Calculated properties

## RhLi$_2$Ag$_2$O$_4$ (space group C2/m, #12)
PBEsol+DMFT results
Sommerfeld coefficient: 16.992 mJ/(mol K²)

## NiZr$_2$AsP (11$\bar{2}$0) (space group P6$_3$/mmc, #194), 3.8-Å-thick slab
PBEsol+DMFT results
Sommerfeld coefficient: 10.195 mJ/(mol K²)

## IrMnSi$_2$ (space group C2/m, #12)
PBEsol+DMFT results
Sommerfeld coefficient: 1.108 mJ/(mol K²)

## Ni3Sn (space group P63/mmc), -0.8% biaxial strain in the (0001) plane
PBEsol+DMFT results
Sommerfeld coefficient: 6.944 mJ/(mol K²)
lab value: Ni3Sn (P63/mmc): Sommerfeld coefficient = 9 mJ/(mol K²) (from the heat capacity, on a polycrystal)

## FeV$_2$ (space group P$\bar{3}$m1, #164), at a pressure of 5 GPa
PBEsol+DMFT results
Sommerfeld coefficient: 4.539 mJ/(mol K²)

## RuMn$_4$Nb$_5$ (110) (space group P4/mmm, #123), 4.3-Å-thick slab
PBEsol+DMFT results
Sommerfeld coefficient: 57.26 mJ/(mol K²)

## RuTaLiSi (110) (space group F$\bar{4}$3m, #216), 6.4-Å-thick slab
PBEsol+DMFT results
Sommerfeld coefficient: 6.024 mJ/(mol K²)

## Mg2ZrMoN4 (space group P2/m)
PBEsol+DMFT results
Sommerfeld coefficient: 9.696 mJ/(mol K²)